{"formula": "LaMgAuSb2", "sg": "P3m1", "xc": "PBE0", "cell volume per atom [Å³/atom]": 27.8}
{"formula": "rock-salt zirconium nitride", "case": "at 5 GPa", "experiment": "ZrN (Fm-3m) at ambient pressure: volume 11.99 Å³/atom (diffraction)", "xc": "DFT-PBEsol", "cell volume per atom [Å³/atom]": 11.6}